Calculated properties

TaNb14Fe (P4/mmm) / DFT-r2SCAN / iron site moment: 2.41 μB
YFeNi4 (P-6m2) / DFT-r2SCAN / resistivity × MFP, worst axis: 15.3 ×10⁻¹⁶ Ω m² / current spin polarisation P: 43 %
Fr2PtSb2 (Cmcm) / r²SCAN+rVV10 / volume: 40 Å³ per atom
LiSiF5 (C2/c) / DFT-r2SCAN / E_above_hull: 39 meV atom⁻¹ / cohesive energy: 4.86 eV atom⁻¹ / calculated density: 2.47 g cm⁻³
LiBiNpS4 (Imma) / r²SCAN+rVV10 / density of states effective mass for electrons: 8.9 m0 / N_C (300 K): 6.6e+20 cm⁻³ / CB1–CB2 separation within the CBM spin channel: 0.00 eV / hole eff. mass: 0.78 m0 / hole DOS effective mass: 0.80 m0 / N_v at 300 K: 1.8e+19 cm⁻³
LaAuSb2 (P4/nmm) / HSE06 with spin–orbit coupling / intrinsic S_cc(600 K): 36 uV/K / intrinsic S_cc(900 K): 55 uV/K
Sc6TiS8 (Fm-3m) / DFT-r2SCAN / logarithmic volume derivative of the magnetic moment: 0.33 / bulk modulus B: 95.0 GPa
LaClAt2 (R3m), +3% biaxial strain in the (0001) plane / HSE06+D3 / volume: 41 Å³ per atom
Mn2FeSnO6 (P1) / r²SCAN+U / elastic shear modulus: 72.4 GPa / elastic modulus: 192 GPa / transverse contraction ratio: 0.32 / calculated density: 5.71 g cm⁻³ / bulk modulus B: 177 GPa / A_U: 0.26
Cr2Ir2Co2GaSi (P-4m2) / DFT-PBEsol / single-crystal elastic constant C11: 396.3 GPa / single-crystal elastic constant C12: 124.2 GPa / single-crystal elastic constant C13: 226.7 GPa / single-crystal elastic constant C33: 277.1 GPa / single-crystal elastic constant C44: 142.2 GPa / polycrystalline Poisson's ratio ν (Hill average): 0.361
Na3P(10-10) deposited on SnO2(101) / r²SCAN+rVV10 with HSE06 band edges / barrier height for holes going from the film to the substrate: 2.99 eV / barrier height for electrons going from the substrate to the film: 1.30 eV
TaWIr6 (P-6m2) / OFR2 (remark: doubtful: it includes the strain energy of another functional's geometry) / formation energy: -0.5 eV atom⁻¹
SmErNCl3 (C2/m) / r²SCAN+rVV10 shifted to the HSE06 gap (remark: 4f levels left out) / lowest photon energy with direct absorption coefficient α_dir ≥ 1 μm⁻¹: 4.00 eV / calculated absorption threshold measured from the band-gap energy: 0.90 eV / lowest photon energy with direct absorption coefficient α_dir ≥ 10 μm⁻¹: 4.67 eV / α at 589 nm (direct transitions only): 0.00 per μm / ideal PCE at 0.5 μm absorber thickness (direct transitions only): 0.0 %
BaGaAl (P-6m2), (11-20)-oriented surface, 4.4 Å thick layer / PBEsol+D3(BJ) (remark: doubtful: it includes the strain energy of another functional's geometry) / γ_surf: 1.0 J m-2
Y2Pt3Al4Ge (P-4m2) / DFT-r2SCAN / formation energy: -1.0 eV atom⁻¹
ordered Cd0.5Zn0.5Se0.5S0.5 (R3m) / G0W0 with spin-orbit coupling / calculated band-gap energy: 2.4 eV; vs experimental value: Cd0.5Zn0.5Se0.5S0.5 (wurtzite, P63mc): band gap 2.43 eV (film, 300 K, optical transmission)
Nb(110)/Y-terminated YB2(0001) (aluminium diboride structure) interface / r²SCAN+rVV10 / interface spacing: 2.88 angstrom
Ba2Ag2In (Immm) / DFT-r2SCAN / density of electronic states g(E) within roughly 0.4 eV on either side of the Fermi level: 0.584 states/eV per atom
Mo2In2C (P63/mmc), (0001) plane strained biaxially by -1% / MACE-MPA-0 (machine-learned potential) / E(ε) − E(0): 2.443 meV atom⁻¹ / direction-averaged in-plane stress σ_ip (positive for tension): -2.399 GPa
Y2N (R-3m) / DFT-r2SCAN / site magnetic moment (max.): 0.13 μB / μ_0M: 0.00 T / spin polarization ratio at the Fermi energy (absolute value): 0.00 % / energy advantage of parallel spin alignment over the best alternative arrangement: -15 meV per magnetic atom
AgInGa2Cl8 (P-3) / r²SCAN+rVV10 / E_above_hull: 17 meV atom⁻¹ / cohesive energy: 3.11 eV atom⁻¹ / calculated density: 3.44 g cm⁻³
Fe2Co13 (P-1) / DFT-r2SCAN / μ_0M: 2.08 T / spin polarisation at the Fermi level: -61 %
TaCu3Al2 (P4/mmm) / DFT-PBEsol / single-crystal elastic constant C33: 197.1 GPa / single-crystal elastic constant C44: 123.8 GPa / Drude ħω_p (rms average over x, y and z): 5.543 eV / Drude ħω_p (ab-plane component): 6.212 eV / ω_p ∥ c: 3.872 eV / direction-averaged resistivity scaling figure of merit (ρ_0λ): 12.15 10⁻¹⁶ Ω m²
Mg2Ag5Al3 (C2/m) / DFT-r2SCAN / Drude plasma frequency: 6.03 eV / square root of the mean-square Fermi velocity: 9.94 ×10⁵ m/s / bulk resistivity × electron mean free path: 14.2 ×10⁻¹⁶ Ω m² / min. plasma freq.: 5.26 eV / largest principal plasma frequency: 6.75 eV / resistivity scaling figure of merit ρλ for the best axis: 11.7 ×10⁻¹⁶ Ω m²